* orthorhombic Ba4SeS3 (Cmmm, orthorhombic), sulfur-on-selenium antisite defect (SSe), in the growth that favours it most: r²SCAN+rVV10 with HSE06 band edges (remark: Its formation energy is below zero at every Fermi level, so either the crystal takes up this defect in bulk, or a competing phase that would limit it isn't listed) midgap formation energy -0.22 eV
* tetragonal LaCuAsO (P4/nmm, tetragonal): DFT (r2SCAN) ρλ along the worst axis 261 ×10⁻¹⁶ Ω m²
* Sr3Zn2Ga4 (C2/m): DFT (r2SCAN) interband ε2 at 0.5 eV 54, interband ε2 at 0.75 eV 35, interband ε2 at 1 eV 23, interband ε2 at 1.25 eV 21, interband ε2 at 1.5 eV 22, interband ε2 at 2 eV 8.4
* orthorhombic CaGeN2 (Pca21, orthorhombic): hybrid DFT (HSE06) computed lowest direct bandgap 3.89 eV, computed energy gap including spin-orbit interaction 3.88 eV, ρ 4.33 g/cm3, decomposition energy (negative if stable) -137 meV/atom
* orthorhombic strontium lanthanum silver sulfide (SrLaAgS3) (Pnma, orthorhombic): r²SCAN with spin–orbit coupling valence-band spin-splitting energy 0.00 meV, linear-in-k valence-band spin-splitting parameter 0.00 eV Å, conduction-band spin splitting 0.00 meV, spin-splitting coefficient α for conduction electrons 0.00 eV Å
* Ba2SbNbO6 (C2/m): DD-RSH-CAM computed Eg^dir 2.648 eV
* monoclinic potassium silver cadmium sulfide (KAgCdS2) (P2/c, monoclinic): hybrid DFT (HSE06) computed E_gap 2.98 eV; vs observed: KAgCdS2 (alloy, P-3m1): band gap 1.92 eV (diffuse reflectance)
* monoclinic sodium chromium fluoride (NaCrF4) (P21/c, monoclinic): r²SCAN+U elastic shear modulus 19.0 GPa, elastic modulus (E) 50.6 GPa, Poisson's ratio σ 0.33, ρ 3.37 g/cm3, bulk modulus (K) 47.8 GPa, universal anisotropy index (5G_V/GR + KV/KR − 6) 5.6
* orthorhombic magnesium tungsten nitride (Mg3WN4) (Pmn21, orthorhombic), vacant nitrogen site (VN), site 2a at 0 0.14 0.6: hybrid DFT (HSE06) (remark: further charges may be stable) (+2/+1) defect level above the top of the valence band 0.57 eV, (+2/+1) defect level below the bottom of the conduction band 4.26 eV, (+1/0) defect level above the top of the valence band 3.24 eV, donor ionization energy (+1/0) 1.59 eV, acceptor ionization energy (0/-1) 3.85 eV, (0/-1) defect level below the bottom of the conduction band 0.97 eV
* orthorhombic Ir2AgZn3 intermetallic (Cmmm, orthorhombic): DFT (r2SCAN) elastic shear modulus 71.6 GPa, elastic modulus (E) 190 GPa, Poisson's ratio σ 0.33, ρ 13.6 g/cm3, bulk modulus (K) 183 GPa, universal anisotropy index (5G_V/GR + KV/KR − 6) 1.1
* monoclinic InSbSe4 (P2/m, monoclinic): r²SCAN+rVV10 bulk modulus B 33 GPa
* orthorhombic yttrium silver tin sulfide (YAgSnS4) (Imma, orthorhombic): DFT (r2SCAN) (remark: has imaginary modes) largest imaginary phonon frequency -9 cm^-1, max. phonon frequency 336 cm^-1
* Sr2PdCu3As4 (P-4m2): DFT (r2SCAN) ħω_p 4.35 eV, rms Fermi velocity ⟨v_F²⟩^(1/2) 5.79 ×10⁵ m/s, resistivity–mean free path product (ρλ) 17.1 ×10⁻¹⁶ Ω m², minimum plasma energy ħω_p 2.96 eV, maximum plasma energy ħω_p 4.89 eV, product of bulk resistivity and mean free path (ρ0λ) along the optimal axis 14.0 ×10⁻¹⁶ Ω m²
* triclinic C11H6O4 (P-1, triclinic): r²SCAN+rVV10 effective mass mn* for electrons 11° away from [01−1] 6.5 mₑ, electron eff. mass (11° off the (100) normal) 17 mₑ, effective mass mn* for electrons 3° away from [011] 29 mₑ
* trigonal La3Ru7 intermetallic (P321, trigonal): DFT (r2SCAN) mean atomic volume 20.2 Å³/atom
* orthorhombic BaPt2Zn3 intermetallic (Cmcm, orthorhombic): DFT (r2SCAN) NN Pt–Zn separation 2.56 Å, Zn–Zn nearest-neighbor distance 2.59 Å, NN Ba–Zn separation 3.30 Å
* orthorhombic Ba3Ca4Sn4 intermetallic (Immm, orthorhombic): r²SCAN with spin–orbit coupling r2SCAN Eg w/ SOC 0.24 eV
* monoclinic copper nickel telluride (CuNiTe) (C2/m, monoclinic): r²SCAN+rVV10 density of states at the Fermi energy including spin-orbit interaction 0.60 per eV per atom
* monoclinic gallium tin sulfide (Ga4SnS7) (Pc, monoclinic): DFT (r2SCAN) (remark: without LO-TO splitting) highest Γ-point phonon frequency 405 cm^-1
* tetragonal tungsten copper aluminum silicide (W2CuAl4Si) (P-4m2, tetragonal): DFT (r2SCAN) mean atomic volume 14.1 Å³/atom
* triclinic Cu2GaBTe3Se (P1, triclinic): DFT (PBEsol) bulk modulus B 69 GPa
* a-O-Y (40 at.% Y, balance O), substitutional carbon impurity at the oxygen site (CO), mean over sites, Fermi level at the valence band's top, against graphite and O2 molecules: DFT (r2SCAN) (remark: the same calculation in HSE06 failed its lab check; a learned potential made the glass) ΔEf (charge state +2) 4.03 eV, ΔEf (charge state +1) 6.12 eV, ΔEf (charge state 0) 8.78 eV, ΔEf (charge state -1) 11.37 eV, ΔEf (charge state -2) 14.27 eV
* tetragonal Rb4OBr2 (I4/mmm, tetragonal): r²SCAN and r²SCAN+rVV10 total (electronic + ionic) dielectric constant 8.9
* monoclinic Ca4ErO(BO3)3 (Cm, monoclinic): DFT (r2SCAN) (remark: 4f levels left out) energy above the convex hull 6 meV/atom, ρ 3.91 g/cm3